At the HSE06@PBE level, cubic AlB3N4 (space group P-43m) shows a computed band gap E_g of 5.00 eV.

At the r²SCAN level, monoclinic tantalum oxide Ta2O5 (space group C2) shows a computed band gap E_g of 2.87 eV. In experiments on Ta2O5 (phase not stated), the band gap is 4.0 eV.

According to HSE, tetragonal intermetallic NaZnBi (space group P4/nmm) has a computed band gap E_g of 0.00 eV.

According to HSE, Lu4N2Se3 (space group C2/m) has a computed band gap E_g of 2.28 eV.

According to GGA-PBE, orthorhombic platinum nickel germanide PtNiGe2 (space group Pmc21) has a computed band gap E_g of 0.00 eV.

According to GGA-PBEsol, cubic potassium sodium fluoride KNa3F4 (space group Pm-3m) has a computed band gap E_g of 5.52 eV.

According to HSE, PbAl2O4 (space group Ama2) has a computed band gap E_g of 4.96 eV.

According to PBE0@PBE, C (space group Fd-3m) (+0.8% biaxial strain in the (001) plane) has a computed band gap E_g of 5.61 eV. Measurements on unstrained C (diamond, Fd-3m) find a band gap of 5.3 eV (0 K).

According to PBE+U, monoclinic lithium cobalt fluoride LiCoF4 (space group P21/c) (remark: not the ground state) has a computed band gap E_g of 1.86 eV.

According to GW (G0W0 from PBE), SrZnNF (space group P4/nmm) has a computed band gap E_g of 1.94 eV.

At the r²SCAN level, cubic lithium strontium lanthanum hydride LiSrLaH6 (space group F-43m) shows a computed band gap E_g of 2.08 eV.

According to HSE06@PBE, CdCl2-type Br2Cd ((0001) plane strained biaxially by +2.4%, remaining dimensions unchanged) has a computed band gap E_g of 3.65 eV. As measured, unstrained Br2Cd (R-3m) has a band gap of 4.47 eV.

At the HSE level, triclinic sodium zinc gallium oxide NaZn3GaO5 (space group P1) shows a computed band gap E_g of 3.13 eV.

At the GW (G0W0 from PBE) level, tetragonal scandium aluminum nitride ScAlN2 (space group P-4m2) shows a computed band gap E_g of 3.16 eV.

At the r²SCAN level, Pr2O2Te (space group I4/mmm) (remark: 4f levels left out) shows a computed band gap E_g of 2.06 eV. In experiments on it, the optical gap is 2.6 eV (roughly, at an unstated temperature, from a diffuse-reflectance Tauc plot, on a powder).

According to HSEsol, ilmenite-type CdO3Ti has a computed band gap E_g of 4.60 eV. In the lab, CdO3Ti (R-3) shows a band gap of 4.03 eV (film, 174.85 nm, UV-Vis transmission).

At the HSE06@PBE level, rhombohedral potassium yttrium sulfide KYS2 (space group R-3m) ((0001) plane strained biaxially by +1.5%, remaining dimensions unchanged) shows a computed band gap E_g of 3.47 eV. Measurements on KYS2 (R-3m) find an optical gap of 4.01 eV (at room temperature, from photoluminescence excitation spectra, on an Eu-doped single crystal).

According to GFN1-xTB (tight binding), orthorhombic Ge5Si (space group Imm2) (uniaxial [100] strain of -1%) has a computed band gap E_g of 0.18 eV.

At the GGA-PBEsol level, tetragonal B2CrSiW4 (space group I4/mcm) shows a computed band gap E_g of 0.00 eV.

According to HSE06+D3, NaPS2 (space group P21/m) has a computed band gap E_g of 0.41 eV.

According to HSE06@PBE, a nanosheet of trigonal BrIMg (space group P3m1) (layer count 2) has a computed band gap E_g of 4.33 eV.

According to GGA-PBE, tetragonal lithium radium telluride Li2RaTe2 (space group I4/mmm) has a computed band gap E_g of 1.57 eV.

At the HSE level, monoclinic BrCl5Cs2 (space group P21/m) shows a computed band gap E_g of 3.75 eV.

According to DD-r2SCANH with spin-orbit coupling, monoclinic Ac2CaO3Te (space group C2/m) has a computed band gap E_g of 3.74 eV.

At the RPBE level, PtIr3Ge4 (space group Pm) shows a computed band gap E_g of 0.00 eV.

According to HSE, Na5AuO2Se (space group P4/mmm) has a computed band gap E_g of 2.79 eV.

At the r2SCAN+D4 level, orthorhombic AsClTe (space group Amm2) shows a computed band gap E_g of 1.00 eV.

At the HSE06@PBE level, rock-salt SrS (space group Fm-3m) shows a computed band gap E_g of 3.48 eV. Measurements on it find a band gap of 4.32 eV (an indirect gap, at an unstated temperature).

At the r²SCAN level, monoclinic barium copper sulfide BaCu5S4 (space group Cm) shows a computed band gap E_g of 0.00 eV.

According to HSE, rhombohedral I2La2Te (space group R-3m) has a computed band gap E_g of 0.00 eV.

At the HSE06@PBE level, 3C-CSi (space group F-43m) ((001) plane strained biaxially by -3.6%, remaining dimensions unchanged) shows a computed band gap E_g of 2.02 eV. Experimentally, unstrained CSi (β (cubic, 3C), F-43m) has a band gap of 2.3 eV.

According to DFT-LDA, monoclinic AsGa5N4 (space group Cm) has a computed band gap E_g of 0.00 eV.